Calculated properties

DFT-r2SCAN run on Mg2GaO2(BO3) [Pbam] finished: electron effective mass = 0.41 m₀
r²SCAN+rVV10 run on La4As3Te [Pmmm] finished: resistivity–mean free path product along the worst axis = 36.1 ×10⁻¹⁶ Ω m²
r²SCAN+rVV10 run on R-3m NaLuS2(10-14) on F-43m GaAs(110) finished: ideal work of separation (W_sep) = 0.527 J m⁻², shortest distance across the interface = 2.50 Å, interface dipole barrier = -0.856 eV
DFT-r2SCAN run on LaYInAl [P4mm] finished: modulus of rigidity (G) = 27.9 GPa, modulus of elasticity = 72.0 GPa, transverse contraction ratio = 0.29, theoretical density = 5.66 g/cm^3, modulus of hydrostatic compression = 56.9 GPa, universal anisotropic index = 3.3
DFT-PBEsol run on GaNbF8 [Cmmm] finished: theoretical density = 3.997 g/cm^3, mean NN distance = 1.850 Å, lattice constant a = 5.704 Å, lattice parameter b = 8.100 Å, unit-cell edge length c = 5.658 Å, mean distance between the gallium site and the 6 closest atoms = 1.970 Å
DFT-r2SCAN run on Pd8Bi2P [Immm] (remark: metallic, and in good metals electrons carry most of the heat) finished: Pugh's ductility index (B/G) = 5.04, longitudinal wave speed cL = 3.83 km/s, speed of sound (transverse waves) = 1.52 km/s, Debye-averaged speed of sound = 1.72 km/s, Debye temperature TD = 199 K, κph,min = 0.58 W m-1 K-1
DFT-r2SCAN run on NaMn(SeO4)2 [C2/m] (remark: has imaginary modes; without LO-TO splitting) finished: highest Γ-point phonon frequency = 981 cm^-1
r²SCAN+rVV10 run on C6H10N4 [P21/c] finished: closest H–N contact distance = 1.03 Å, closest C–H contact distance = 1.09 Å, closest C–N contact distance = 1.29 Å
r²SCAN+rVV10 run on Pu2H2IBr3 [P3m1] finished: E above hull = 3 meV/atom, cohesive energy of the solid = 3.71 eV per atom, theoretical density = 7.27 g/cm^3
DFT-PBEsol run on WMo5 [C2/m] finished: near-Fermi-level density of states (DOS, window half-width ≈ 0.2 eV) = 0.583 states/eV per atom
rVV10 run on HfSnSe4 [C2/m] finished: near-Fermi-level density of states (DOS, window half-width ≈ 0.2 eV) = 0.318 states/eV per atom
r²SCAN+rVV10 run on Ba4SnAs4 [P42/nmc] finished: mean Bader atomic volume of barium = 30.3 Å^3, mean Bader atomic volume of tin = 21.4 Å^3, mean Bader atomic volume of arsenic = 43.1 Å^3
DFT-r2SCAN run on La2Ni4AlSi3 [P-4m2] finished: closest Ni–Si contact distance = 2.36 Å, closest Ni–Al contact distance = 2.42 Å, closest La–Ni contact distance = 3.12 Å
DFT-r2SCAN run on Cs3MoS3 [C2/m] finished: electronic band gap at the r2SCAN level without SOC = 1.14 eV
DFT-HSE06 run on Ba2BiInSe5 [Cmc21], substitutional tin impurity at the indium site finished: trap level Et − Ev (+1/0) = 1.43 eV, trap depth Ec − Et (+1/0) = 0.35 eV, trap level Et − Ev (0/−1) = 1.46 eV, trap depth Ec − Et (0/−1) = 0.32 eV
MACE-MPA-0+D3(BJ) (machine-learned potential) run on C34H28N4 [C2/m], at 6 GPa finished: V/N = 8.1 Å3/atom [observed: C34H28N4 (C2/m) at ambient pressure: volume 10.25 Å³/atom (296 K, diffraction)]